Simulation summary

[r²SCAN] K2Li2US4 (C2/m, #12): band centre from the valence band top (filled shells, S 3p) = -2.93 eV
[r2SCAN with spin–orbit coupling] zinc orthostannate (Zn2SnO4) (Cmmm, #65) (remark: The undoped crystal's own electrons and holes change the coefficient by 10 μV/K or more up to 10¹⁸ per cm³ at 900 K, and the second set's often at heavier doping and lower temperature too. Those values hang on the gap, and on giving electrons and holes the same relaxation time. r2SCAN usually makes a gap too narrow. HSE06 gives these bands a gap of 2.49 eV): undoped conductivity over relaxation time (a, 900 K) = 0.0048 ×10¹⁸ per Ω m s, undoped conductivity over relaxation time (b, 900 K) = 0.0040 ×10¹⁸ per Ω m s, undoped conductivity over relaxation time (c, 900 K) = 0.0037 ×10¹⁸ per Ω m s
[r2SCAN+rVV10 shifted to the HSE06 gap] SrY2Te4 (Pnma): refractive index at 589 nm (along a) = 3.11, refractive index at 589 nm (along b) = 3.27, refractive index at 589 nm (along c) = 3.21
[r²SCAN] Ca3Pd2Si4 (C2/m, #12): mean Bader charge (Ca) = 1.37 e, mean Bader charge (Pd) = -1.02 e, mean Bader charge (Si) = -0.52 e
[r2SCAN+U] HoVO3 (Pnma, #62) (remark: without scattering by spins): lattice thermal conductivity along a at 300 K by the Boltzmann equation in r2SCAN+U = 7.20 W/(m K), lattice thermal conductivity along b at 300 K by the Boltzmann equation in r2SCAN+U = 6.19 W/(m K), lattice thermal conductivity along c at 300 K by the Boltzmann equation in r2SCAN+U = 6.37 W/(m K), lattice thermal conductivity in its best direction at 300 K by the Boltzmann equation in r2SCAN+U = 7.20 W/(m K), mean lattice thermal conductivity with one isotope of each element at 300 K by the Boltzmann equation in r2SCAN+U = 6.60 W/(m K)
[r²SCAN] Dy4GaSbS9 (Aea2, #41): electron density of states mass = 3.3 m_e, effective density of conduction states at 300 K = 1.5e+20 per cm³, distance to the next conduction band = 0.00 eV, hole mass = 2.5 m_e, hole density of states mass = 4.8 m_e, effective density of valence states at 300 K = 2.7e+20 per cm³
[r2SCAN+rVV10 with HSE06 band edges] Cu3NbSe4(110) covered by NaCl(110), coincidence cell 2: valence offset (film less substrate) = -2.88 eV, conduction offset (film less substrate) = 1.66 eV
[HSE06 with spin–orbit coupling] Hg0.5Zn0.5S/In0.375Al0.625P on GaAs(110): hole barrier from the first layer into the second = -0.315 eV, theoretical first layer's gap = 1.574 eV, theoretical second layer's gap = 2.192 eV
[HSE06] TaFe2 (Fd-3m): formation energy = 0.01 eV/atom [measured: TaFe2 (P63/mmc): formation enthalpy = -57.8 kJ/mol]
[r²SCAN] Mg6IrPt2 (P-3m1, #164): unscreened plasma energy of free electrons = 5.08 eV, least unscreened plasma energy over polarisations = 4.87 eV, lowest plasmon = 13.74 eV, plasmonic quality −ε1/ε2 at 633 nm = 0.48, sunlight absorbed by an opaque piece = 33 %, daylight through a 10 nm film = 27 %
[r2SCAN+U] Fe2VO5 (Cmc21, #36) (remark: not an altermagnet): spin polarisation of a current along its best direction = 0.00 %, largest altermagnetic splitting = 0.00 eV, mean altermagnetic splitting = 0.000 eV
[HSE06] β-triniobium octachloride (R-3m, #166): theoretical band gap = 1.12 eV [measured: Nb3Cl8 (P-3m1): optical gap = 1.12 eV (100 nm, optical absorption peak)]
[r²SCAN] BaZnInSn2 (I-4m2, #119): mean Bader charge (Ba) = 1.31 e, mean Bader charge (Zn) = -0.11 e, mean Bader charge (In) = -0.10 e, mean Bader charge (Sn) = -0.55 e
[r2SCAN+rVV10] CsCuTcBr6 (P312, #149): electron density of states mass = 8.6 m_e, effective density of conduction states at 300 K = 6.3e+20 per cm³, distance to the next conduction band of its spin = 0.04 eV, hole mass = 49 m_e, hole density of states mass = 17 m_e, effective density of valence states at 300 K = 1.7e+21 per cm³
[r2SCAN+rVV10] ScF3(100)/perovskite CaSnO3(010) interface: work of separation = 1.85 J/m², shortest distance across = 2.11 Å, interface dipole = 3.66 eV
[r²SCAN] Mg4Rh5Ge (P4/mmm, #123): plasma frequency = 5.23 eV, rms Fermi velocity = 6.83 ×10⁵ m/s, resistivity times mean free path = 12.7 ×10⁻¹⁶ Ω m², lowest plasma frequency = 3.70 eV, highest plasma frequency = 5.85 eV, resistivity times mean free path along best axis = 10.0 ×10⁻¹⁶ Ω m²
[r²SCAN] Ni7GaAs2 (I4/mmm), -1% biaxial strain in the (001) plane: lattice constant a = 3.597 Å, lattice constant c = 18.92 Å, density = 8.552 g/cm³, mean distance to the nearest neighbour = 2.366 Å, shortest distance from Ga to its first shell of neighbours = 2.500 Å, longest distance from Ga to its first shell of neighbours = 2.543 Å
[r2SCAN+rVV10] SrHf4Se8 (R-3m, #166): reflectance (450 nm) = 34 %, reflectance (550 nm) = 32 %, reflectance (633 nm) = 23 %, reflectance (650 nm) = 22 %
[r2SCAN with HSE06 band edges] Bi3SbO7 (P-1, #2), missing bismuth atom, Wyckoff position 2i (0.26, 0.54, 0.37), at the chemical potential limit that most favours the defect: formation energy with Fermi level in mid gap = 1.28 eV
[r2SCAN with spin–orbit coupling] YZrCo4 (F-43m): orbital moments (spins along a, Y) = -0.008 μB, orbital moments (spins along a, Zr) = -0.017 μB, orbital moments (spins along a, Co) = 0.069 μB
[r²SCAN] Sc2NiOs3 (R-3m, #166), 189Os Mössbauer effect: isomer shift against a source of ¹⁸⁹Ir (Os) = -1.71 mm/s
[r2SCAN+rVV10 shifted to the HSE06 gap] Cd2ZnSe3 (Imm2, #44): theoretical onset above band gap = 0.06 eV, onset of direct absorption at 10 per μm = 3.10 eV, direct absorption at 589 nm = 4.3 per μm, efficiency of an ideal solar cell 0.5 μm thick by direct absorption = 26.4 %
[r²SCAN] Zr6CoSe2 (P-62m, #189): resistivity times mean free path along worst axis = 54.6 ×10⁻¹⁶ Ω m²
[r2SCAN with spin–orbit coupling] Ba3Y2O6 (I4/mmm), holes: Seebeck coefficient at 900 K (doping 1e+18 per cm³) = 783 μV/K, Seebeck coefficient at 900 K (doping 1e+19 per cm³) = 585 μV/K, Seebeck coefficient at 900 K (doping 1e+20 per cm³) = 389 μV/K, Seebeck coefficient at 900 K (doping 1e+21 per cm³) = 211 μV/K